DFT results

Q: What does r²SCAN give for Cu2 Mg2 O3 [P-4m2, no. 115]?
A: The volume is 10.0 Å³/atom.

Task: estimate the HSEsol result for monoclinic molybdenum dioxide.
Answer: volume 10.7 Å³/atom
In experiments on it, the volume is 10.96 Å³/atom (diffraction).

Task: estimate the r²SCAN result for Ag1 Rh1 Y4 [F-43m, no. 216].
Answer: volume 25.6 Å³/atom

Task: estimate the r²SCAN result for Cu4 Ho1 In1 [F-43m, no. 216].
Answer: volume 15.2 Å³/atom

Task: estimate the r²SCAN result for Ir2 Ru1 [I4/mmm, no. 139].
Answer: volume 14.0 Å³/atom

Task: estimate the TM result for Pd3TeSe [R3].
Answer: volume 19.5 Å³/atom

Q: What does r²SCAN give for Pt4InB [C2/c]?
A: The volume is 15.1 Å³/atom.

Task: estimate the r²SCAN result for B6 Cr2 Pr1 [Immm, no. 71].
Answer: volume 9.6 Å³/atom